DFT results

r2SCAN meta-GGA gives FeRuPt6 in C2/m a calculated band gap of 0.00 eV.
HSE06 hybrid DFT predicts that La2YSb3 in Immm has a calculated band gap of 0.00 eV.
DD-r²SCANH gives tetragonal Bi2VSbO8 in I-4 a calculated band gap of 3.91 eV.
r2SCAN meta-GGA gives orthorhombic PtAg3Au4 in Immm a calculated band gap of 0.00 eV.
DD-RSH-CAM with spin-orbit coupling gives rhombohedral Cd2GeTe2Se in R3m a calculated band gap of 1.30 eV.
Measurements on CsHoZnTe3 (Cmcm) find a band gap of 2.12 eV (approximate value). SCAN gives orthorhombic CsHoZnTe3 in Cmcm (remark: 4f levels left out) a calculated band gap of 1.66 eV.
HSE06 hybrid DFT gives monoclinic Cu2ZnGeSTe3 in Cm (remark: doubtful) a calculated band gap of 0.50 eV.
HSE06 hybrid DFT predicts that AgRuCl6 in R-3 has a calculated band gap of 1.02 eV.
PBE0 predicts that monoclinic BeNa2I3Br in Cm has a calculated band gap of 5.49 eV.
r²SCAN+SOC predicts that Nb8Pb in I4/mmm has a calculated band gap of 0.00 eV.
As measured, InTe (tetragonal TlSe-type, I4/mcm) has a band gap of 0.4 eV (77 K, scanning tunnelling spectroscopy). GW (G0W0@r²SCAN) gives rhombohedral InTe in R-3m a calculated band gap of 1.21 eV.
HSE06 hybrid DFT gives Rb3K2ReO6 in C2/m a calculated band gap of 3.75 eV.
GW (G0W0@r²SCAN) gives trigonal CsKZn2P2 in P-3m1 a calculated band gap of 1.44 eV.
r²SCANh predicts that monoclinic RbAgHfTe3 in P21/m has a calculated band gap of 0.95 eV.
HSE06 hybrid DFT gives trigonal silver fulminate (AgCNO) in R-3 a calculated band gap of 4.32 eV.
HSE06 hybrid DFT predicts that the (10-10) surface of YTaN2 in R-3m (5.6 Å film) has a calculated band gap of 0.00 eV.